[r²SCAN+rVV10] AlBN2 in Pm: min. optical phonon freq. at Γ (imag. as negative) = 281.6 cm⁻¹
[hybrid DFT (HSE06)] monoclinic In3SbS6 in P2_1/m: ion-clamped dielectric constant = 7.96, optical refractive index = 2.82, n_max − n_min = 0.461, normal-incidence reflectivity from ε_∞ = 0.227, electronic part of the polarisability (α_el) = 38.3 Å³ per formula unit
[r²SCAN+rVV10 shifted to the HSE06 gap] triclinic Rb2PbO2 in P-1: long-wavelength limit of the optical refractive index n_∞ = 1.95, ion-clamped dielectric constant = 3.79, real refractive index (589 nm) = 2.05, birefringence in the long-wavelength limit = 0.070, Δn at 589 nm = 0.090, photon energy at which the direct absorption coefficient reaches 1 μm⁻¹ = 3.17 eV
[r²SCAN+rVV10] K2SnBr4 in P21212: K = 15.9 GPa
[r²SCAN+rVV10 with HSE06 band edges] cubic ErNiSb(110)/tetragonal CuGaS2(110) heterojunction (remark: 4f levels left out): E_v(ErNiSb) - E_v(CuGaS2) = 0.918 eV, E_c(ErNiSb) - E_c(CuGaS2) = -0.868 eV
[DFT (r2SCAN)] Ca2LaS3 in Immm: reflectance trough wavelength = 740 nm, reflectance at the dip = 5 %
[DFT (r2SCAN)] rhombohedral WRe2CN in R3m: shear modulus = 240 GPa, modulus of elasticity in tension = 603 GPa
[hybrid DFT (HSE06)] cubic C (carbon) in Fd-3m, complex formed by the carbon self-interstitial and substitutional nitrogen: (1+/0) donor level above the valence band = 0.72 eV, donor ionization energy (1+/0) = 4.58 eV, acceptor ionization energy (0/1−) = 4.02 eV, (0/1−) acceptor level below the conduction band = 1.28 eV
[r²SCAN, static, by perturbation theory] struvite-type TlMgPO4·6H2O: maximum co-polarised NLO coefficient d in the static limit = 1.85 pm/V, powder-averaged static SHG coefficient = 1.12 pm/V
[DFT (r2SCAN)] trigonal RaPt2O6 in P-31m: ω_p = 0.53 eV, rms band velocity at the Fermi level = 1.72 ×10⁵ m/s, figure of merit ρ_0λ = 338 ×10⁻¹⁶ Ω m², lowest plasma frequency ω_p = 0.06 eV, largest intraband plasma frequency = 0.64 eV, product of bulk resistivity and mean free path (ρ_0λ) along the optimal axis = 227 ×10⁻¹⁶ Ω m²
[DFT (r2SCAN)] HfZrO4 in Pc, Ta on Hf's site next to a vacancy of Hf, an ordered alloy (remark: v_Hf can rearrange into a lower defect): pairing energy (energy cost of separating the pair) for (Ta_Hf-V_Hf)^1- formed from Ta_Hf^1+ + V_Hf^2- = 0.55 eV, pairing energy (energy cost of separating the pair) for (Ta_Hf-V_Hf)^3- formed from Ta_Hf^1+ + V_Hf^4- = 0.82 eV
[DFT (r2SCAN)] wolframite-type gallium orthoniobate: total (electronic + ionic) dielectric constant = 24.9
[DFT (r2SCAN)] MgYZnGe2 in P3m1: ab-plane electron-phonon resistivity at 300 K = 18.11 μΩ cm, c-axis ρ_e-ph at 300 K = 19.00 μΩ cm, electron-phonon coupling parameter = 0.362, electron mean free path (EMFP) at 300 K = 9.285 nm
[DFT (r2SCAN)] orthorhombic Sm3Cu4Ge4 in Immm: DOS at the Fermi level = 0.20 per eV per atom
[hybrid DFT (HSE06)] monoclinic MgMn3Hg2Te6 in C2: theoretical density = 5.561 g/cm³, avg. NN distance r_NN = 2.782 angstrom, unit-cell edge length a = 6.446 angstrom, cell length b = 19.42 angstrom, lattice parameter c = 6.470 angstrom, lattice parameter β (conventional cell) = 90.03 deg
[r²SCAN+rVV10 with HSE06 band edges] Im-3m Cr(110) on P21/c As2S3(010) (remark: this method failed a lab check: a barrier's change between two metals on one substrate): Schottky barrier height for electrons = 2.36 eV, Schottky barrier height for holes = 0.34 eV
[DFT (r2SCAN)] tetragonal La2Rh5ZnB2 in P4/mbm: real part of the dielectric function at 633 nm = 3.8, optical dielectric constant (imaginary part, 633 nm) = 19
[r²SCAN+rVV10] orthorhombic Nb2WReS8 in Pmm2, using the Nb2WReSe8 cell parameters: density of electronic states g(E) within roughly 0.4 eV on either side of the Fermi level = 0.345 states/eV per atom, spin polarization near E_F = -32.12 %, modulus of rigidity (Hill average) = 21.68 GPa, Hill-averaged Young's modulus = 51.47 GPa, VRH Poisson's ratio = 0.187
[HSEsol] linzhiite (iron disilicide), +2% [001] uniaxial strain: volume = 12.0 Å³/atom [observed: unstrained FeSi2 (P4/mmm): volume = 12.47 Å³/atom (diffraction)]
[DFT (r2SCAN)] tetragonal SrIrSn2Ge in I4mm: DOS at the Fermi level = 0.38 per eV per atom
[r²SCAN with the coupling to phonons] Pd4Cu3H3 in I4mm, spin-orbit: if heavy: Sommerfeld coefficient γ (r2SCAN, SOC-corrected where applicable) = 6.45 mJ/(mol K²)
[r²SCAN+rVV10] trigonal NaSrInCl6 in P-31c: distance to the convex hull = 37 meV atom⁻¹, E_coh = 3.58 eV/atom, theoretical density = 2.97 g/cm³
[DFT (r2SCAN)] L12 Pd3Sn, neutral tin vacancy, Sn-rich growth conditions: E_form = 3.59 eV
[hybrid DFT (HSE06)] α-stannous oxide, complex formed by a substitutional potassium impurity at the tin site and a substitutional indium impurity at the tin site: pairing energy (energy cost of separating the pair) for (In_Sn-K_Sn)^0 formed from In_Sn^1- + K_Sn^1- + 2 h⁺ = 0.14 eV, pairing energy (energy cost of separating the pair) for (In_Sn-K_Sn)^2- formed from In_Sn^1- + K_Sn^1- = -0.13 eV
[r²SCAN+rVV10] mitrofanovite Pt3Te4 in R-3m, isolated Ca impurity (remark: it replaces Te; with a chemical potential of -0.65 eV for the replaced atom): dissolution energy from the elemental solute = -1.85 eV
[r²SCAN+rVV10 with HSE06 band edges] monoclinic PtTeSe4 in C2/m, platinum vacancy, at the chemical potential limit most favorable to the defect (remark: further charges may be stable): formation energy at the VBM for charge state +2 = 1.54 eV, formation energy at the VBM for charge state +1 = 1.40 eV, formation energy at the VBM for charge state 0 = 0.56 eV, formation energy at the VBM for charge state -1 = 1.13 eV, formation energy at the VBM for charge state -2 = 1.28 eV, formation energy at the VBM for charge state -4 = 1.88 eV
[DFT (r2SCAN)] cubic perovskite strontium metagermanate: maximum phonon frequency = 814 cm⁻¹, highest zone-centre LO frequency = 746 cm⁻¹, average phonon frequency ⟨ω⟩ = 332 cm⁻¹, Debye temperature Θ_D based on the mean phonon frequency ⟨ω⟩ = 637 K, widest gap in the phonon density of states = 98 cm⁻¹, zero-point vibrational energy = 61.7 meV atom⁻¹
[r²SCAN+U] MgNiP2O7 in C2: rms vibrational amplitude of Mg in the a direction at 298 K = 0.103 angstrom, square root of the b-axis mean-square displacement of Mg at 298 K = 0.072 angstrom, rms thermal displacement of Mg atoms parallel to c at 298 K = 0.095 angstrom, rms vibrational amplitude of Ni in the a direction at 298 K = 0.091 angstrom, square root of the b-axis mean-square displacement of Ni at 298 K = 0.067 angstrom, rms thermal displacement of Ni atoms parallel to c at 298 K = 0.079 angstrom
[RPA on RPBE's orbitals, for r²SCAN's lowest face] tetragonal TiNiCu in I4mm: surface energy in the random phase approximation = 2.18 J/m2
[DFT (r2SCAN)] Pd2Au3In in Fddd: palladium electric field gradient (V_zz) = -2.37 ×10²¹ V/m², EFG asymmetry (Pd) = 0.16, magnitude of C_Q(Pd) = 37.8 MHz, highest nuclear quadrupole resonance frequency of palladium = 11.3 MHz, indium electric field gradient (V_zz) = 4.27 ×10²¹ V/m², EFG asymmetry (In) = 0.29
[DFT (r2SCAN)] cubic Ca3CdO4 in Pm-3m: magnetic moment per atom = 0.00 μB/atom
[DFT-PBEsol] monoclinic Pb5HgO6 in C2/m: ΔH_f = -0.88 eV/atom